According to r2SCAN+rVV10, C16H15ClN2O6 in P-1 has an electron band mass of 5.80 m_0. At the r2SCAN shifted to the HSE06 gap+SOC level, Na3TlAt4 in Cmmm shows a calculated offset of the absorption onset above the band gap of 0.10 eV, a photon energy at which the direct absorption coefficient reaches 10 μm⁻¹ of 2.99 eV, an α_direct at λ = 589 nm of 0.00 per μm and an ideal PCE at 0.5 μm absorber thickness (direct transitions only) of 8.4 %. At the r²SCAN level, TiMoN in P4/nmm shows a density of states N(E) averaged over approximately EF ± 0.2 eV of 0.557 states/eV per atom. At the r2SCAN and r2SCAN+rVV10 level, BaCa2Sb2 in P-3m1 shows a highest polar LO phonon frequency of 206 cm⁻¹. At the r2SCAN+rVV10 level, LiTl(111) [Pm-3m] on Li3P(0001) [P63/mmc] shows a shortest nearest-neighbor distance across the interface of 2.51 Å and an interface dipole Δ of 0.84 eV. According to r²SCAN, LiTa2Ru3 in P4/mmm has a density of states at the Fermi level of 0.26 per eV per atom. According to OFR2, HfMn2AsP in P4/mmm ((1+1) SL) has a density of states N(E) averaged over approximately EF ± 0.4 eV of 0.791 states/eV per atom. At the r²SCAN level, Mg2Pd2In in Immm shows an absorptive part of the interband relative permittivity at 0.5 eV of 66, an absorptive part of the interband relative permittivity at 0.75 eV of 39, an absorptive part of the interband relative permittivity at 1 eV of 15, an absorptive part of the interband relative permittivity at 1.25 eV of 10, an absorptive part of the interband relative permittivity at 1.5 eV of 8.6 and an absorptive part of the interband relative permittivity at 2 eV of 6.2. At the r²SCAN level, ZnHfN in Pmm2 shows a crystal density of 11.14 g/cc, an energy above the convex hull of competing phases of 73 meV atom⁻¹, a cohesive energy (E_coh) of 5.41 eV/atom and a total DOS at the Fermi energy of 0.19 per eV per atom. At the r2SCAN+rVV10 level, Ba2CdSe3 in Pnma shows a volume per atom of 31 Å3/atom. In experiments on it, the volume is 30.79 Å³/atom (diffraction). According to r²SCAN, Ti3BiTe in P21/m has a shear modulus of 36.3 GPa, an E of 91.0 GPa, a Poisson's ratio of 0.25, a crystal density of 7.34 g/cc, a modulus of hydrostatic compression of 54.6 GPa and a universal elastic anisotropy (AU) of 1.1. According to optB86b-vdW, ordered Bi2Te1.5S1.5 in Cm has a volume per atom of 30 Å3/atom.